{"formula": "tetragonal BeHgS2", "sg": "P-4m2", "xc": "PBEsol", "electron effective mass [m_0]": 0.16}
{"formula": "beta-GaAlO3", "xc": "PBE", "mass density [g/cm^3]": 4.71, "E_compound − E_competing phases [meV atom⁻¹]": -4, "cohesive energy Ec [eV per atom]": 5.49}
{"formula": "orthorhombic SrCa5Sn3", "sg": "Cccm", "xc": "PBE", "formation enthalpy [eV per atom]": -0.61}
{"formula": "hexagonal YTh3", "sg": "P-6m2", "xc": "PBEsol", "magnetic moment [μ_B/atom]": 0.00}
{"formula": "cubic LuY3", "sg": "Pm-3m", "xc": "r2SCAN", "formation enthalpy [eV per atom]": 0.09}
{"formula": "zinc-blende cadmium telluride", "sg": "F-43m", "case": "+1% biaxial strain in the (001) plane", "xc": "PET-OMat-S (machine-learned potential)", "energy difference ΔE with respect to the unstrained lattice [meV atom⁻¹]": 0.762, "avg. in-plane stress (+ = tension) [GPa]": 0.346}
{"formula": "halite (sodium chloride)", "case": "at 8 GPa", "xc": "revPBE", "calculated minimum vertical band gap [eV]": 6.328, "experiment": "NaCl (Fm-3m) at ambient pressure: band gap = 8.5 eV"}
{"formula": "orthorhombic MgSiN2", "sg": "Pna21", "xc": "G0W0 from r2SCAN", "calculated direct–fundamental quasiparticle gap difference (G₀W₀, electron–hole interaction neglected) [eV]": 0.45}
{"formula": "hexagonal Zr5Ge3", "sg": "P6_3/mcm", "xc": "r2SCAN", "mass density [g/cm^3]": 7.04, "E_compound − E_competing phases [meV atom⁻¹]": -12, "cohesive energy Ec [eV per atom]": 5.89, "Fermi-level density of states [per eV per atom]": 0.42, "experiment": "density = 7.29 g/cm³ (Mn5Si3 type, x-ray density)"}
{"formula": "Re4Tc", "sg": "P63/mmc", "xc": "r2SCAN", "mass density [g/cm^3]": 19.14, "cohesive energy Ec [eV per atom]": 7.27, "Fermi-level density of states [per eV per atom]": 0.783}
{"formula": "La3Cd2I", "sg": "P4/mmm", "xc": "PBE", "mass density [g/cm^3]": 6.84, "E_compound − E_competing phases [meV atom⁻¹]": 58, "cohesive energy Ec [eV per atom]": 3.11, "Fermi-level density of states [per eV per atom]": 1.01}
{"formula": "hexagonal Ti2CS", "sg": "P6_3/mmc", "case": "+2% biaxial strain in the (0001) plane", "xc": "PBEsol", "atomic volume [Å³/atom]": 12.4, "experiment": "unstrained Ti2CS (P63/mmc): volume = 12.49 Å³/atom (diffraction)"}